Crystal & Space group & System & Theory & Remark & Formation energy from the elements [eV atom⁻¹] & measured \\
\hline
CdNpO2(TeO3)2 & C2/m & - & r2SCAN+rVV10 & - & -1.81 & - \\
indium gallium aluminum antimonide InGaAlSb3 & No. 9 & - & DFT (r2SCAN) & - & -0.24 & - \\
ordered WSi0.5Ge0.5 & No. 65 & - & DFT-PBEsol & - & 0.27 & - \\
Na8CmSi6O18 & No. 166 & - & DFT (r2SCAN) & - & -2.67 & - \\
ordered Pb2CdSe2.5Te0.5 & No. 164 & - & r2SCAN+SOC & - & -0.56 & - \\
AgV3O8 & P21/m & - & DFT (r2SCAN) & - & -2.23 & - \\
Se1 Te2 Y2 & No. 71 & - & HSE06+D3 & - & -1.81 & - \\
h-BaTiO3 & - & - & DFT (r2SCAN) & - & -3.41 & BaTiO3 (P4mm): formation enthalpy -1659.8 kJ/mol (298 K) \\
calcium cadmium oxide CaCdO2 & No. 62 & - & DFT (r2SCAN) & - & -2.15 & - \\
Zr2Ti2TeSSe6 & Pm & 1 + 1 superlattice & DFT (LDA) & doubtful: it includes the strain energy of another functional's geometry & -1.17 & - \\
Ta4Pt3 intermetallic & No. 191 & - & AM05 & doubtful: it includes the strain energy of another functional's geometry & -0.49 & - \\
Bi1 O13 P3 Sr4 & No. 11 & - & DFT (r2SCAN) & - & -2.91 & - \\
strontium molybdenum nitride Sr3MoN4 & No. 61 & - & DFT (r2SCAN) & - & -1.12 & - \\
Hf3ZrTi2N4 & Cm & - & r2SCAN+rVV10 & doubtful: it includes the strain energy of another functional's geometry & -1.75 & - \\
Cs2NiAuO4 & Fdd2 & - & r2SCAN+U+rVV10 & - & -0.98 & - \\
Cs1 O3 P1 & No. 198 & - & r2SCAN0 & - & -2.46 & Cs1 O3 P1 (P21/c): formation enthalpy -1241 kJ/mol (298.15 K, National Bureau of Standards evaluation) \\
GeSiCSn & P3m1 & - & LAK & doubtful: it includes the strain energy of another functional's geometry & 0.41 & - \\
Ba9Ga4 intermetallic & No. 87 & - & DFT (r2SCAN) & - & -0.29 & - \\
Ag5CuF6 & P-1 & - & DFT (r2SCAN) & - & -1.19 & - \\
Mn2O3 & Pbca & - & HSEsol & - & -2.00 & formation enthalpy -958 kJ/mol (orthorhombic) \\
TiCr3Pd12 & P4/mmm & - & DFT (r2SCAN) & - & -0.29 & - \\
zirconium chloride ZrCl4 & No. 13 & - & LAK & - & -2.20 & formation enthalpy -982 kJ/mol, or -2.036 eV/atom (298 K) \\
Cu4 P3 Se4 & No. 2 & - & PBEsol+D3(BJ) & doubtful: it includes the strain energy of another functional's geometry & -0.04 & - \\
sodium aluminum carbide NaAlC & No. 129 & - & DFT (r2SCAN) & - & 0.06 & - \\
Fe2Rh5Ni intermetallic & No. 139 & - & DFT-PBEsol & - & -0.02 & - \\
ordered LuSe0.8S0.2 & No. 139 & - & DFT (r2SCAN) & - & -1.84 & - \\
K2 Li1 Na2 O6 Re1 & No. 12 & - & DFT (r2SCAN) & - & -1.88 & - \\
ilmenite-type MnTiO3 & - & - & vdW-DF2 & - & -2.74 & formation enthalpy -1358.5 kJ/mol (298 K) \\
Ca1 Cd1 O5 Te1 & No. 5 & - & DFT (r2SCAN) & - & -1.81 & - \\
strontium gold neptunium telluride SrAuNpTe3 & No. 63 & - & r2SCAN+rVV10 & - & -1.26 & - \\
Rb6LuS4 & P63mc & - & r2SCAN+rVV10 & - & -1.43 & - \\
C14H18BrF2NO3 & P21 & - & r2SCAN+rVV10 & - & -0.34 & - \\